DFT results

RbEuPO4 (Pnma, #62) by DFT-r2SCAN => computed band-gap energy 1.41 eV
CuWxMo1−xO4 (x = 0.875) (P-1, #2), random solid solution by DFT-HSE06 => computed band-gap energy 3.42 eV
HfPdCu (P4/nmm, #129) by HSE12+SOC => computed band-gap energy 0.00 eV
potassium sodium hexafluorosilicate (Pnma, #62) by DFT-HSE06 => computed band-gap energy 9.63 eV
monoclinic aluminum niobate (C2/m, #12), uniaxial ε_[010] = +1.5%, ε_⊥ = 0 by evGW0@PBEsol => computed band-gap energy 6.12 eV
hexagonal yttrium indium oxide (P63cm, #185) by DFT-HSE06 => computed band-gap energy 3.57 eV [lab value: band gap 3.8 eV (powder, diffuse reflectance edge)]
Ni2Pt2Al3Si5 (Fmm2, #42) by N12-SX => computed band-gap energy 0.00 eV
C17H40N8O10 (C2, #5) by DFT-HSE06 => computed band-gap energy 6.29 eV
SrLaVO4 (I4mm) by GW (G0W0@HSE06) => computed band-gap energy 2.42 eV
Ba2Pt3CuSn4 (P-4m2), +3% uniaxial strain along [001] by DFT-r2SCAN => computed band-gap energy 0.00 eV
orthorhombic barium bromide (Pnma, #62), based on the r²SCAN-rVV10 crystal structure by HISS => computed band-gap energy 5.80 eV
LaCo4B (P6/mmm, #191), nonmagnetic calculation by DFT-HSE06 => computed band-gap energy 0.00 eV
Ga2Se5 (C2/m, #12) by DD-r2SCANH with spin-orbit coupling => computed band-gap energy 1.83 eV
TaZrV2N4 (Pmm2, #25) by r2SCAN+SOC => computed band-gap energy 0.00 eV
TiHfAu (P-3m1, #164) by PBEsol+DMFT => computed band-gap energy 0.00 eV
CoSn8 (P-62m, #189), (10-10) slab, 6.9 Å thick film by DFT-HSE06 => computed band-gap energy 0.00 eV
CuHfSnS4 (Imma) by DFT-HSE06 => computed band-gap energy 0.00 eV
Tl2BaPaSe4 (P2/m, #10) by DFT-HSE06 => computed band-gap energy 1.71 eV
Cs11La13N2Se6S17 (Pm, #6) by DFT-HSE06 => computed band-gap energy 2.08 eV
selenium dioxide (P42/mbc, #135) by DFT (LDA) => computed band-gap energy 3.57 eV
Cs2Hg3F8 (C2/m, #12) by DFT-HSE06 => computed band-gap energy 3.80 eV
LiYSTe (P3m1, #156) by DFT-PBEsol => computed band-gap energy 1.63 eV
BaBiNbO6 (P-31c, #163) by DFT-HSE06 => computed band-gap energy 2.85 eV
HfZrPtTeS5 (Cm, #8) by vdW-DF-cx => computed band-gap energy 0.00 eV